We ran r2SCAN on the ordered Hf₁.₅Ti₀.₅N (011) surface [No. 38] (terminated by half a plane of Hf over Hf, N and Hf and, on the other side, terminated by half a plane of Hf over N and Ti) and found that its avg. surface energy γ_s is 2.58 J/m2 and its mean direction-averaged surface stress (tensile positive) is 3.0 N/m.
When SrCa₂Zn₉ [No. 166] is calculated with r2SCAN, the modulus of rigidity (G) is 35.8 GPa, the Young's modulus (Y) is 89.4 GPa, the Poisson's ratio ν is 0.25, the crystal density is 5.54 g/cm³, the B is 58.9 GPa and the universal anisotropy index (5G_V/G_R + K_V/K_R − 6) is 0.16.
We ran r2SCAN on Zr₃Rh₄ [No. 148] and found that its average partial charge on zirconium by Bader partitioning is 1.66 e and its average partial charge on rhodium by Bader partitioning is -1.24 e.
When RbTl₂InCl₄ [No. 10] is calculated with r2SCAN+rVV10, the average volume per atom is 32.7 Å3/atom.
When the MgS (001) surface [No. 136] (10.2 Å film) is calculated with revTPSS, the calculated VBM–CBM gap is 3.47 eV.
When VNiSi [No. 74] is calculated with SevenNet-l3i5 (machine-learned potential), the E_f is -0.53 eV/atom.
We ran CHGNet 0.3.0 (machine-learned potential) on A15 V₃Sn (+0.5% biaxial strain in the (001) plane) (remark: without LO-TO splitting) and found that its highest-frequency Γ mode without LO–TO splitting is 218 1/cm.
We ran r2SCAN on SmNi2Si2 [I4/mmm] and found that its ε_2^inter(3 eV) is 9.8 and its ε_2^inter(5 eV) is 8.1.
We ran the study of a defect (r2SCAN, against HSE06's band edges) on phosphorus replacing sulfur (P_{S}) in ordered Hg₀.₂Cd₀.₈S [No. 160] and found that its defect formation energy at mid-gap under the most favorable growth conditions is 1.35 eV.
We ran HSE06 on FeSi-type RuGe (remark: doubtful) and found that its calculated VBM–CBM gap is 0.58 eV. Experiment gives RuGe (P213) a band gap of 0.15 eV (B20 cubic, ceramic, electrical resistivity).
We ran r2SCAN on La₃BiO₇ [No. 63] and found that its minimum bismuth–oxygen bond distance d_min is 2.09 Å and its minimum lanthanum–oxygen bond distance d_min is 2.35 Å.
When sulvanite Cu₃VS₄ [No. 215] is calculated with B3LYP, the E_f is -0.77 eV/atom.
When the CoSi₂ (110)/TiPtGe (110) interface is calculated with r2SCAN+rVV10, the shortest interatomic distance across the interface is 2.35 Å and the interface dipole Δ is 0.945 eV.
We ran r2SCAN+rVV10 on the W₂C (101)/trigonal La₂O₃ (011̄1) interface (remark: this method failed a lab check: work of separation) and found that its W_sep is 1.99 J/m2.
We ran r2SCAN on GdSbTe₃ [No. 160] and found that its modulus of rigidity (G) is 16 GPa and its Young's modulus (Y) is 39 GPa.
When CrZn₃ [No. 139] (spins alternating (001) planes) is calculated with r2SCAN, the magnetic moment per atom is 0.00 μB per atom.
When electrons in DyAuPb [F-43m] is calculated with r2SCAN + SOC (remark: The undoped crystal's own electrons and holes change the coefficient by 10 μV/K or more up to 10²⁰ per cm³ at 300 K, up to 10²⁰ at 600 K and up to 10²⁰ at 900 K, and the second set's often at heavier doping and lower temperature too. Those values hang on the overlap, and on giving electrons and holes the same relaxation time. r2SCAN can close a real gap. In the DFT code and without spin-orbit coupling, HSE06 gives these bands no gap), the peak relaxation-time-normalized power factor at 300 K is 11 ×10¹⁰ W/(m K² s), the peak relaxation-time-normalized power factor at 600 K is 37 ×10¹⁰ W/(m K² s) and the peak relaxation-time-normalized power factor at 900 K is 74 ×10¹⁰ W/(m K² s).
When NaAu₄In₂ [No. 140] is calculated with r2SCAN with the coupling to phonons, the linear specific heat coefficient at the r2SCAN level is 8.32 mJ/(mol K²).
When carbon replacing antimony (C_{Sb}) in Sr₂ZnSbP [No. 11] (in the growth that favours it most) is calculated with r2SCAN+rVV10 with HSE06 band edges, the defect formation energy ΔH_D,q (q = 0, E_F = E_V) is 3.84 eV and the defect formation energy ΔH_D,q (q = -1, E_F = E_V) is 3.85 eV.
When LuSiO [No. 166] is calculated with SevenNet-0 (machine-learned potential), the E_f is -2.21 eV/atom.
We ran HSE06 on Sn on Ga's site next to interstitial H in zinc-blende GaAs [F-43m] and found that its binding energy of the complex ((Sn_{Ga}-Hᵢ)²⁺ formed from Sn_{Ga}⁺ + Hᵢ⁺, energy released on pairing) is -0.36 eV and its binding energy of the complex ((Sn_{Ga}-Hᵢ)⁰ formed from Sn_{Ga}⁺ + Hᵢ⁻, energy released on pairing) is 0.58 eV.
When YSc₆Zr [No. 187] is calculated with r2SCAN, the average volume per atom is 25.6 Å3/atom.
We ran r2SCAN on Sr₂Ca₄TeSe₅ [No. 5] and found that its average volume per atom is 28.8 Å3/atom.
When an oxygen-site vacancy (V_{O}) in Na₅Nd₄Si₄O₁₆F [No. 82] (site 8g at 0.05 0.18 0.22) is calculated with r2SCAN with HSE06 band edges (remark: further charges may be stable; 4f levels left out), the (2+/0) CTL above the VBM is 3.66 eV and the (2+/0) CTL below the CBM is 2.67 eV.